PBE0 gives L21 Co2TiAl a spin moment per Co atom of 1.55 μ_B. When it is measured, the ordered moment is 0.35 μB (for Co).
RPBE predicts that YCo3B2 in P6/mmm, no. 191 has a spin moment per Co atom of 0.00 μ_B.
optB86b-vdW gives LuCo3B2 in P6/mmm, no. 191 a spin moment per Co atom of 0.00 μ_B.
AM05 predicts that orthorhombic dicobalt silicide has a spin moment per Co atom of 0.26 μ_B.